At the DFT-PBEsol level, ordered Ga0.5Al0.5P [P3m1, No. 156] shows a lowest zone-centre optic mode frequency (negative when imaginary) of 86.48 cm⁻¹, a mean phonon thermal conductivity κph at a temperature of 300 K of 49.04 W m⁻¹ K⁻¹, a κ_lat ⊥ c at 300 K of 52.89 W m⁻¹ K⁻¹, a κL along the c axis at 300 K of 41.34 W m⁻¹ K⁻¹ and an average κL at 300 K (isotopically pure) of 50.14 W m⁻¹ K⁻¹.
According to r²SCAN+rVV10, thorium nitride iodide [Pmmn, No. 59] (spin-unpolarized) has a cell volume per atom of 30.1 Å^3/atom.
At the DFT-PBEsol level, Na4HCl3 [Pm-3m, No. 221] shows a conduction-band effective mass of 0.61 mₑ.
At the r²SCAN+U level, Fe2OF4 [C2/m, No. 12] shows an E_f of -2.38 eV/atom.
According to DFT-PBE, Ta5W2Os2 [C2/m, No. 12] has a cell volume per atom of 16.8 Å^3/atom.
According to DFT-r2SCAN, KBe2H5 [C2, No. 5] has an ε_elec from r2SCAN of 2.75.
At the r²SCAN+D3(BJ) level, 1T-tin diselenide [P-3m1, No. 164] (under biaxial strain of -1.5% in the (0001) plane, other dimensions fixed) shows a computed E_gap of 0.63 eV. In the lab, unstrained SnSe2 (CdI2 type, P-3m1) shows a band gap of 0.97 eV (single crystal, 300 K, indirect, forbidden transitions, optical absorption edge).
At the RPBE level, YCoGa5 [P4/mmm, No. 123] (compare: unasked) shows a RPBE equilibrium volume of 18.01 Å^3/atom and a RPBE formation energy of -0.436 eV/atom.
At the r²SCAN0 level, lithium calcium phosphate [P31c, No. 159] shows a cell volume per atom of 11.4 Å^3/atom. In the lab, it shows a volume of 11.63 Å³/atom (diffraction).
According to DFT-r2SCAN, barium ruthenate [P6_3/mmc, No. 194] has a computed smallest direct gap of 0.36 eV.
According to DFT-r2SCAN, VCuAl [P6_3/mmc, No. 194] has a D_calc of 5.68 g/cm³, an E_coh per atom of 4.26 eV/atom and a DOS at EF of 0.68 per eV per atom.
According to r²SCAN+rVV10, PbBi2CuO5 [P-4, No. 81] has a D_calc of 9.46 g/cm³, an E_coh per atom of 3.88 eV/atom and a DOS at EF of 0.058 per eV per atom.
At the r²SCAN+rVV10 level, Na2MnCl4 [Pbam] shows a D_calc of 2.62 g/cm³, an energy relative to competing phases of 2 meV/atom and an E_coh per atom of 3.51 eV/atom. Measurements on it find a density of 2.53 g/cm³ (Sr2PbO4 type, single crystal, flotation in toluene).
According to r²SCAN+rVV10, CsLaS2 [P63/mmc] has a D_calc of 4.33 g/cm³, an energy relative to competing phases of -130 meV/atom and an E_coh per atom of 4.97 eV/atom.
At the HSEsol level, a (110) film of cesium iodide (roughly 11 Å in thickness, outermost Cs sites occupied by K) shows a valence band maximum below the vacuum level of 6.17 eV.
At the DFT-PBEsol level, ordered Al0.5In0.5 [P4/mmm, No. 123] shows a D_calc of 5.562 g/cm³, an average distance from each atom to its closest neighbor of 3.066 angstrom, an average distance d_avg from Al to the 12 nearest atoms of 3.109 angstrom and an average distance d_avg from In to the 12 nearest atoms of 3.109 angstrom.
At the r²SCAN+rVV10 level, Sr2Cd2As3 [C2/m, No. 12] shows a conduction-band effective mass of 0.24 mₑ.
According to DFT-PBEsol, SrAu [Pm-3m, No. 221] has a cell volume per atom of 26.5 Å^3/atom. When SrAu (P21/m) is measured, the volume is 29.10 Å³/atom (diffraction).
At the DFT-r2SCAN level, LaOsIr2Al2 [Cmmm, No. 65] shows a D_calc of 12.07 g/cm³, an energy relative to competing phases of 131 meV/atom, an E_coh per atom of 6.26 eV/atom and a DOS at EF of 0.59 per eV per atom.
According to DD-r²SCANH with spin-orbit coupling, tellurium trioxide [Fd-3m, No. 227] has a computed E_gap of 3.69 eV. When TeO3 (VF3-type rhombohedral (phase I, beta-TeO3), R-3c) is measured, the band gap is 3.25 eV (powder).
At the DFT-PBE level, La2LuYO6 [P21/c] shows a net magnetic moment μ of 0.00 μ_B/atom.
According to rev-vdW-DF2, Si2GeSn [Pmm2] (+1.5% biaxial strain in the (001) plane) (remark: without LO-TO splitting) has a top zone-centre optical mode of 416 cm⁻¹.
According to DFT-r2SCAN, Li3Hg [Fm-3m] has a D_calc of 5.35 g/cm³, an energy relative to competing phases of -7 meV/atom, an E_coh per atom of 1.58 eV/atom and a DOS at EF of 0.39 per eV per atom.
At the DFT-r2SCAN level, Pb3WO6 [R3, No. 146] shows a net magnetic moment μ of 0.00 μ_B/atom.